Calculated properties

Crystal & Symmetry & Case & Functional & Remark & Result \\
\hline
AlNbO₄ (aluminum niobate) & #109 & - & r²SCAN+rVV10 & - & effective mass of electrons 1.99 m₀ \\
Fe₅GaGe₂ & #139 & - & r2SCAN & - & K0 134 GPa \\
Al₂CaPd₂ & #139 & - & r2SCAN & - & width of the hyperbolic frequency range 0.00 eV; average interband ε₂ between 800 and 2500 nm 49 \\
Au₄Ga₃SnSr₂ & #115 & - & r2SCAN & - & K0 76 GPa \\
In₂O₅Pb & #62 & - & HSE06 & - & calculated bandgap 1.57 eV \\
Ba₂O₅Sc₂ & #55 & at 600 K & r2SCAN & - & phonon frequency below which 50% of the heat is carried for a grain size of 100 nm 74 1/cm; phonon frequency below which 90% of the heat is carried for a grain size of 100 nm 365 1/cm \\
C₃Eu₂O₉ & #5 & - & HSE06 & - & calculated bandgap 3.08 eV \\
As₂O₆S & #18 & - & r²SCAN and r²SCAN+rVV10 & - & largest ωLO among the polar modes 1303 1/cm \\
AcBa₂O₅Tl & #36 & - & r2SCAN & - & electron DOS effective mass 0.53 m₀; effective conduction band density of states (300 K) 9.7e+18 cm⁻³; E_CB2 − E_CB1 0.43 eV; effective hole mass 3.0 m₀; density-of-states mass md* for holes 7.9 m₀; hole effective density of states (Nv) at room temperature 5.6e+20 cm⁻³ \\
Bi₂Te₂Se₀.₆S₀.₄ & #166 & randomly mixed alloy & r²SCAN+rVV10 & - & volume per atom 32.5 Å³/atom \\
Hf2Se3 & Cc & (010) surface & r²SCAN+rVV10 & - & electron work function 4.34 eV \\
Ag₂S₂SnTe & #36 & - & HSE06 & - & calculated bandgap 1.20 eV \\
rhombohedral yttrium oxyfluoride & #166 & p-type transport & r²SCAN+SOC & - & highest power factor normalised by the relaxation time at room temperature 18 ×10¹⁰ W/(m K² s); highest power factor normalised by the relaxation time at 600 K 31 ×10¹⁰ W/(m K² s); highest power factor normalised by the relaxation time at 900 K 35 ×10¹⁰ W/(m K² s) \\
CaPo₄Y₂ & #12 & - & r²SCAN+rVV10 & - & enthalpy of formation -1.43 eV/atom \\
YAl2BO6 & P21/c & - & PBEsol ΔSCF, scaled to measurement & - & estimated lowest 4f→5d absorption energy of Ce³⁺ 3.82 eV \\
BiScTe₃ & #160 & - & HSE06+D3 & - & highest zone-centre vibrational wavenumber from HSE06, excluding the LO shift 253 1/cm; fraction of the total IR intensity in the strongest line (HSE06) 53 %; IR intensity of the strongest mode (HSE06) 1034 km/mol per formula unit; summed intensity of all IR-active modes per unit volume with the HSE06 hybrid functional 13.11 km/mol per Å³; ν (strongest IR line, HSE06) 193 1/cm \\
Ca3Rh8B6 & Fmmm & - & r2SCAN & - & average interband ε₂ between 800 and 2500 nm 25 \\
Ru₂Si(001) on top of Cu₂SiSe₃(010) & - & - & r²SCAN+rVV10 & - & shortest interatomic distance across the interface 2.33 Å; interfacial dipole shift -0.132 eV \\
Cu2FeGeSe4 & Pmn21 & - & HSE06 & not the ground state & max. atomic spin moment ms 3.509 μ_B \\
Ni3Cu4Zn & C2/m & - & r2SCAN & - & shear modulus 67.4 GPa; modulus of elasticity 180 GPa; Poisson's ratio 0.33; mass density 9.20 g/cm3; B 179 GPa; universal anisotropic index 1.7 \\
Ag₂BaO₄Sn & #23 & - & SevenNet-0 (machine-learned potential) & without LO-TO splitting & highest phonon wavenumber at q = 0 (without LO–TO splitting) 535 1/cm \\
Pd₄ZnZr₅ & #123 & - & r2SCAN & - & enthalpy of formation -0.53 eV/atom \\
AuPSr & #194 & - & r2SCAN & - & density of states at the Fermi level with spin-orbit coupling 0.05 per eV per atom \\
alpha-quartz SiO2 & P3221 & Mg on Si's site next to P on Si's site & HSE06 & - & total magnetic moment in charge state 0 1 μ_B \\
AsS (arsenic monosulfide) & #60 & Vac_{As} center, site 8d at 0.12 0.14 0.2 & r²SCAN+rVV10 with HSE06 band edges & - & number of unpaired electrons in the +1 charge state 0.00; number of unpaired electrons in the -1 charge state 0.00; number of unpaired electrons in the -2 charge state 1 \\
PRuSb & #31 & - & r²SCAN+SOC & The undoped crystal's own electrons and holes change the coefficient by 10 μV/K or more up to 10¹⁸ per cm³ at 300 K, up to 10²⁰ at 600 K and up to 10²⁰ at 900 K, and the second set's often at heavier doping and lower temperature too. Those values hang on the gap, and on giving electrons and holes the same relaxation time. r2SCAN usually makes a gap too narrow. HSE06 gives these bands a gap of 0.61 eV & intrinsic electrical conductivity in the a direction divided by the relaxation time at room temperature 0.023 ×10¹⁸ per Ω m s; intrinsic electrical conductivity in the a direction divided by the relaxation time at 600 K 0.65 ×10¹⁸ per Ω m s; intrinsic electrical conductivity in the a direction divided by the relaxation time at 900 K 2.9 ×10¹⁸ per Ω m s; ratio of b-axis electrical conductivity to relaxation time at room temperature without doping 0.042 ×10¹⁸ per Ω m s; ratio of b-axis electrical conductivity to relaxation time at 600 K without doping 1.0 ×10¹⁸ per Ω m s; ratio of b-axis electrical conductivity to relaxation time at 900 K without doping 3.8 ×10¹⁸ per Ω m s \\
BaF₆Pb₂ & #12 & - & r2SCAN & - & electron DOS effective mass 2.1 m₀; effective conduction band density of states (300 K) 7.4e+19 cm⁻³; E_CB2 − E_CB1 0.31 eV; effective hole mass 4.2 m₀; density-of-states mass md* for holes 7.1 m₀; hole effective density of states (Nv) at room temperature 4.7e+20 cm⁻³ \\
Mg₂PdZn₃ & #166 & - & r2SCAN & - & absolute value of eQV_zz/h at the palladium nucleus 63.0 MHz; highest NQR transition frequency for Pd 18.9 MHz; principal component of the electric field gradient at the zinc site -5.76 ×10²¹ V/m²; ηQ(Zn) 0.24; absolute value of eQV_zz/h at the zinc nucleus 17.0 MHz; highest NQR transition frequency for Zn 5.04 MHz \\
AsNi₉Ru₂ & #123 & - & PET-OMat-S (machine-learned potential) & without LO-TO splitting & highest phonon wavenumber at q = 0 (without LO–TO splitting) 255 1/cm \\
stannite copper manganese tin sulfide & - & - & r²SCAN+SOC & - & magnetocrystalline anisotropy constant 0.047 MJ/m³; magneto-crystalline anisotropy energy E_MCA 0.048 meV per magnetic atom \\
Ba₃O₇Ti₂ & #42 & -0.75% uniaxial strain along [010] & r2SCAN & - & volume per atom 14.4 Å³/atom \\
SnTe₄Y₂ (401̄) & #12 & outermost layer a half layer of Sn, subsurface Te, from the bulk band edges & r²SCAN+rVV10 & - & surface electron affinity (EA) 4.03 eV \\